OsSb2 (space group Pnnm) was studied in r²SCAN, where its energy above hull equals 0.0 meV/atom, its cohesive energy equals 4.46 eV/atom, its density equals 11.07 g/cm³ and its formation energy with spin-orbit coupling equals -0.047 eV/atom. In experiments on it, the density is 11.31 g/cm³ (loellingite) and the formation enthalpy is -22.2 kJ/mol (powder, high-temperature direct synthesis calorimetry). Within r²SCAN, Ti8GeBi2 (space group C2/m) is found to have a plasma frequency of 1.46 eV, a rms Fermi velocity of 1.56 ×10⁵ m/s, a resistivity times mean free path of 39.1 ×10⁻¹⁶ Ω m², a lowest plasma frequency of 1.28 eV, a highest plasma frequency of 1.73 eV and a resistivity times mean free path along best axis of 26.9 ×10⁻¹⁶ Ω m². Within HISS+SOC, Cd2SnSiP4 (space group I-4) (+2.4% biaxial strain in the (110) plane) is found to have a theoretical smallest direct gap of 2.048 eV. BSeS (space group P-1) was studied in r2SCAN+rVV10, where its elastic constant (C44) equals 9.7 GPa, its elastic constant (C55) equals 21.7 GPa, its elastic constant (C66) equals 5.1 GPa, its elastic constant (C14) equals -3.3 GPa, its elastic constant (C15) equals -5.9 GPa and its elastic constant (C16) equals 0.3 GPa. Ti3Pd4Al2 (space group C2/m) was studied in r²SCAN, where its theoretical band gap equals 0.00 eV. Within r2SCAN+rVV10, 121Sb Mössbauer spectroscopy of KNa2SbCl6 (space group R3) is found to have an isomer shift against InSb (Sb) of -10.39 mm/s, a quadrupole coupling (Sb) of 1.20 mm/s, a field gradient Vzz (Sb) of -2.74 ×10²¹ V/m² and a field gradient's asymmetry (Sb) of 0.00. Within r2SCAN+SOC, mobile holes (h⁺) in BaSrAuP (space group F-43m) (remark: The undoped crystal's own electrons and holes change the coefficient by 10 μV/K or more up to 10¹⁹ per cm³ at 900 K, and the second set's often at heavier doping and lower temperature too. Those values hang on the gap, and on giving electrons and holes the same relaxation time. r2SCAN usually makes a gap too narrow. HSE06 gives these bands a gap of 0.91 eV) is found to have a highest power factor over relaxation time (with a coefficient of at least 100 microvolt per K, 300 K) of 27 ×10¹⁰ W/(m K² s). Within r2SCAN+U, FeGeO3 clinopyroxene (space group C2/c) (at 300 K) is found to have a frequency below which heat is carried (50%) of 64 cm-1 and a frequency below which heat is carried (90%) of 184 cm-1. LaNiIO6 (space group P312) (at 300 K) was studied in r²SCAN, where its frequency below which heat is carried (50%) equals 67 cm-1 and its frequency below which heat is carried (90%) equals 167 cm-1. C17H13CoN2Se2 (space group P-1) was studied in r2SCAN+rVV10, where its electrons per atom (filled shells, C 2p) equals 2.7, its band centre from the valence band top (filled shells, C 2p) equals -5.76 eV, its electrons per atom (filled shells, Se 4p) equals 4.1 and its band centre from the valence band top (filled shells, Se 4p) equals -2.93 eV. Pt9Al2Sn (space group P4/mmm) was studied in r²SCAN, where its field gradient Vzz (Al) equals -0.22 ×10²¹ V/m², its field gradient's asymmetry (Al) equals 0.00, its quadrupole coupling size (Al) equals 0.774 MHz, its highest NQR line (Al) equals 0.232 MHz, its field gradient Vzz (Sn) equals 4.24 ×10²¹ V/m² and its field gradient's asymmetry (Sn) equals 0.00. Within r2SCAN+rVV10, a random substitutional alloy of Pb0.943Cd0.057Te (space group Fm-3m) is found to have a formation energy of -0.48 eV per atom. Within r2SCAN+SOC, mobile holes (h⁺) in stannite Cu2CdSnS4 (space group I-42m) (remark: The undoped crystal's own electrons and holes change the coefficient by 10 μV/K or more up to 10¹⁸ per cm³ at 300 K, up to 10¹⁹ at 600 K and up to 10²⁰ at 900 K, and the second set's often at heavier doping and lower temperature too. Those values, of which some even have their sign reversed, hang on the gap, and on giving electrons and holes the same relaxation time. r2SCAN usually makes a gap too narrow. HSE06 gives these bands a gap of 1.07 eV) is found to have a Seebeck coefficient at 300 K (doping 1e+18 per cm³) of 572 μV/K, a Seebeck coefficient at 300 K (doping 1e+19 per cm³) of 390 μV/K, a Seebeck coefficient at 300 K (doping 1e+20 per cm³) of 214 μV/K and a Seebeck coefficient at 300 K (doping 1e+21 per cm³) of 74 μV/K. Within r2SCAN and r2SCAN+rVV10, In2Se2S (space group I41md) is found to have an electronic permittivity of 4.93, an ionic permittivity of 3.01, a refractive index of 2.22, a birefringence of 0.047, a reflectance below the gap of 0.143 and an electronic polarisability of 22.3 Å³ per formula unit. Within r2SCAN+rVV10, amorphous silicon-nitrogen-hydrogen (83 at.% Si, 7 at.% N and 10 at.% H, ρ = 2.344 g/cm³) (remark: a learned potential made the glass) is found to have a Young's modulus of 109.387 GPa, a mean bond length of 2.281 Å, a formation energy of 0.138 eV/atom and a pressure of 1.536 GPa. Within r2SCAN+U, Li2Mn2Si2O7 (space group Ama2) is found to have a shear modulus of 51 GPa and a Young's modulus of 132 GPa.